At the r²SCAN level, TaB in Cmcm shows a bulk modulus of 301 GPa. In experiments on TaB (Cmcm), the bulk modulus is 302 GPa (compression measurement).
At the r²SCAN level, Ti2Rh3Ir3 in Pmmm shows a mean Bader charge (Ti) of 1.60 e, a mean Bader charge (Rh) of -0.39 e and a mean Bader charge (Ir) of -0.68 e.
At the r²SCAN level, SrAu4In2Al in R-3m shows a volume of 22.0 Å³ per atom.
According to r²SCAN, Sr3Ru2O9 in P-1 has a log moment slope with log volume of 0.01 and a hydrostatic bulk modulus of 33.1 GPa.
According to r2SCAN+rVV10, Ba6Pd2As in C2/m has an elastic constant (C44) of 6.0 GPa, an elastic constant (C55) of 7.0 GPa, an elastic constant (C66) of 4.4 GPa, an elastic constant (C15) of -1.3 GPa, an elastic constant (C25) of 2.3 GPa and an elastic constant (C35) of 5.9 GPa.
At the HSE06 level, a missing S atom in CdGaAsS in R3m shows a transition level above valence band (+2/0) of 0.48 eV and a transition level below conduction band (+2/0) of 0.91 eV.
At the r2SCAN+rVV10 level, AgCuHgSnSe4 in I-4 shows an electrons per atom (filled shells, Ag 4d) of 9.8, a band centre from the Fermi level (filled shells, Ag 4d) of -3.72 eV, an electrons per atom (filled shells, Cu 3d) of 9.7, a band centre from the Fermi level (filled shells, Cu 3d) of -1.92 eV, an electrons per atom (filled shells, Hg 5d) of 10 and a band centre from the Fermi level (filled shells, Hg 5d) of -7.13 eV.
At the r²SCAN level, a Nd3Cu4Ge4(001) slab in Immm (terminated by NdGe2 over Nd) shows a work function of 3.99 eV.